Calculated properties

Y5Rh4Ir (P4/mmm) by r2SCAN → electronic density of states N(E_F) with SO coupling 0.40 per eV per atom, E_coh (SOC) 5.65 eV/atom
RbNa2BN2 (I4/mmm) by r2SCAN → directionally averaged hole effective mass (harmonic mean) 2.422 mₑ
VWMo (Cm) by r2SCAN → calculated band gap including spin-orbit coupling 0.00 eV
NaLi2SbCl8 (P-1) by r²SCAN+rVV10 → principal EFG component V_zz at the Na site -1.85 ×10²¹ V/m², electric field gradient asymmetry η at the sodium nucleus 0.27, modulus of the sodium nuclear quadrupole coupling e²Qq/h 4.64 MHz, max. NQR freq. (Na) 2.35 MHz, principal EFG component V_zz at the Li site -0.115 ×10²¹ V/m², electric field gradient asymmetry η at the lithium nucleus 0.60
Mo2RuAl (Immm) by r2SCAN → σ_abs/V for a small spherical nanoparticle in water at λ = 400–700 nm 7.8 μm²/μm³, σ_abs/V for a small spherical nanoparticle in water at λ = 700–1350 nm 4.7 μm²/μm³
TaMo3ReS10 (Cm), sheet, 2L by PET-MAD-S 1.6+D3(BJ) (machine-learned potential) → cleavage energy 0.53 J/m²
CaCu2GeS4 (I-42m) by r2SCAN → maximum thickness-shear electromechanical coupling coefficient k² 14.7 %, maximum effective transverse piezoelectric coefficient e_31,f 0.87 C/m2, largest energy harvesting figure of merit e_31,f²/ε 8.1 GPa
Nb2Au (I4/mmm) by r2SCAN → principal EFG component V_zz at the Nb site -1.98 ×10²¹ V/m², electric field gradient asymmetry η at the niobium nucleus 0.00, modulus of the niobium nuclear quadrupole coupling e²Qq/h 15.3 MHz, max. NQR freq. (Nb) 2.55 MHz
FrK2F3 (P-3m1), +1.2% uniaxial strain along [0001] by PBEsol → cell volume per atom 21.8 Å³/atom
chalcopyrite CuGaTe2 by r²SCAN + spin-orbit coupling (remark: The undoped crystal's own electrons and holes change the coefficient by 10 μV/K or more up to 10¹⁹ per cm³ at 900 K, and the second set's often at heavier doping and lower temperature too. Those values hang on the gap, and on giving electrons and holes the same relaxation time. r2SCAN usually makes a gap too narrow. HSE06 gives these bands a gap of 1.18 eV) → intrinsic σ/τ along the a axis at 600 K 0.0074 ×10¹⁸ per Ω m s, intrinsic σ/τ along the a axis at 900 K 0.13 ×10¹⁸ per Ω m s, ratio of c-axis electrical conductivity to relaxation time at 600 K without doping 0.0069 ×10¹⁸ per Ω m s, ratio of c-axis electrical conductivity to relaxation time at 900 K without doping 0.11 ×10¹⁸ per Ω m s
ZnIn2S4 (P-42m) by HSE06 → calculated minimum direct band gap 2.52 eV, calculated band gap including spin-orbit coupling 2.50 eV [experiment: ZnIn2S4 (hexagonal layered, P63mc): band gap = 2.29 eV (powder, UV-Vis diffuse reflectance); ZnIn2S4 (hexagonal, P63mc): optical gap = 2.44 eV (powder, hydrothermal flower-like particles about 1 um across, approximate value, UV-vis diffuse reflectance)]
LiCaRuGa3 (R3m), (0001) plane strained biaxially by +0.75% by PET-OMAD-S (machine-learned potential) → lowest Γ-point phonon frequency excluding acoustic modes (imaginary reported as negative) 102.9 cm-1